hieratite (potassium hexafluorosilicate), substitutional Cs on the K site, 1 in 8 / SCAN / theoretical largest gap near E_F 8.371 eV / theoretical E_LUMO − E_HOMO 8.371 eV; vs observed: undoped K2SiF6 (Fm-3m): optical gap 9.6 eV (powder, 7.3 K, exciton peak in synchrotron VUV luminescence excitation spectrum)
AsSbS3 in C2/m, neutral Sb vacancy, 30-atom cell / rVV10 / theoretical largest gap near E_F 0.883 eV / theoretical E_LUMO − E_HOMO 0.000 eV; vs observed: AsSbS3 (amorphous): optical gap 1.93 eV (film, 298 K, indirect allowed Tauc fit, as-prepared, optical transmission)
ScIn₂AlO₆ in P6̄m2, substitutional N on the O site (next to 3 Al), 1 in 18 / HSE03 / theoretical largest gap near E_F 3.078 eV / theoretical E_LUMO − E_HOMO 3.078 eV / M_tot per cell 1 Bohr magnetons / largest local spin magnetic moment μ_spin 0.648 Bohr magnetons
Mg3SSe2 in P-3m1 / PBE0 / theoretical largest gap near E_F 3.511 eV / theoretical E_LUMO − E_HOMO 3.511 eV
P, sheet / r²SCAN / theoretical largest gap near E_F 2.158 eV / theoretical E_LUMO − E_HOMO 2.158 eV
15R-silicon carbide / PBEsol / theoretical largest gap near E_F 1.837 eV / theoretical E_LUMO − E_HOMO 1.837 eV; vs observed: band gap 3.02 eV (15R, 0 K, indirect)
Sc₃In₂N₅ in C2/m, substitutional Zr on the In site, 1 in 6 / PBEsol / theoretical largest gap near E_F 1.014 eV / theoretical E_LUMO − E_HOMO 0.000 eV
Sn₂S₃Se, substitutional Ge on the Sn site (next to 5 S and 1 Se) in a sheet, 1 in 12 / HSE06@PBE / theoretical largest gap near E_F 1.611 eV / theoretical E_LUMO − E_HOMO 1.611 eV
Cs2HgF4 in I4/mmm, under -1.5% of biaxial strain in the (001) plane (on the ordered crystal's own axes) / LDA / theoretical largest gap near E_F 1.644 eV / theoretical E_LUMO − E_HOMO 1.644 eV
SnGe₃SSe₃ in Pm / rev-vdW-DF2 / theoretical largest gap near E_F 0.733 eV / theoretical E_LUMO − E_HOMO 0.733 eV
In₂TeSe in Pmn2₁ / HSE06@PBE / theoretical largest gap near E_F 0.897 eV / theoretical E_LUMO − E_HOMO 0.897 eV
Li3N in P6/mmm, neutral N vacancy, 32-atom cell / PBEsol (remark: doubtful) / theoretical largest gap near E_F 0.287 eV; vs observed: undoped Li3N (P6/mmm): band gap 2.2 eV (300 K)
Zn₂SeTe in R3m, substitutional Cd on the Zn site (next to 1 Se and 3 Te), 1 in 14 / PBE / theoretical largest gap near E_F 0.388 eV / theoretical E_LUMO − E_HOMO 0.388 eV; vs observed: undoped ZnSe0.5Te0.5 (alloy, F-43m): band gap 2.12 eV
Li₆ZnO₄ in P4₂/nmc, neutral Zn antisite on the Li site (site 2 of 2), 44-atom cell / PBE / theoretical largest gap near E_F 2.750 eV / theoretical E_LUMO − E_HOMO 0.000 eV
GeSiN₂O in Cm, substitutional P on the O site (next to 2 Si), 1 in 6 / PBE+D3(BJ) / theoretical largest gap near E_F 1.835 eV / theoretical E_LUMO − E_HOMO 0.992 eV
GeSi5N8 in I-4, S substituting for N (next to 1 Ge and 2 Si), 6.25% S / revPBE / theoretical largest gap near E_F 1.421 eV / theoretical E_LUMO − E_HOMO 0.000 eV
α-cristobalite germanium dioxide in P4₁2₁2, substitutional Al on the Ge site, 1 in 8 / mBJ / theoretical largest gap near E_F 5.277 eV / theoretical E_LUMO − E_HOMO 0.372 eV; vs observed: undoped GeO2 (rutile, P42/mnm): band gap 4.68 eV (10 K, optical absorption)
PbSi3O8 in C2, neutral O vacancy (site 4 of 4), 24-atom cell / PBEsol / theoretical largest gap near E_F 2.168 eV / theoretical E_LUMO − E_HOMO 2.168 eV
zinc metasilicate in R32, neutral missing Zn atom, 40-atom cell / PBEsol (remark: doubtful: the moment doesn't fit the electron count, so bands are partly filled on this k-mesh) / theoretical largest gap near E_F 3.246 eV / theoretical E_LUMO − E_HOMO 0.000 eV
Al₆PAs₅ in P3m1, neutral missing Al atom (site 6 of 6), 48-atom cell / PBE / theoretical largest gap near E_F 0.910 eV / theoretical E_LUMO − E_HOMO 0.000 eV
Na₂TaNbO₆ in C2, substitutional Hg on the Na site (site 2 of 2), 25% Hg / PBE / theoretical largest gap near E_F 1.821 eV
Cd2PI in R3m / HSEsol / theoretical largest gap near E_F 0.834 eV / theoretical E_LUMO − E_HOMO 0.834 eV
Ga₃Al₂As₅ in Cm, substitutional C on the As site (site 5 of 5), 1 in 15 / RPBE / theoretical largest gap near E_F 1.261 eV / theoretical E_LUMO − E_HOMO 0.000 eV; vs observed: Al0.40Ga0.60As (alloy, F-43m): band gap 1.92 eV (film, 296 K, band-edge photoluminescence peak energy, composition by AES)
Ge₄SSeTe₂ in Pm, under -1.5% of biaxial strain in the (010) plane (on the ordered crystal's own axes) / HSE06@PBE / theoretical largest gap near E_F 0.338 eV / theoretical E_LUMO − E_HOMO 0.338 eV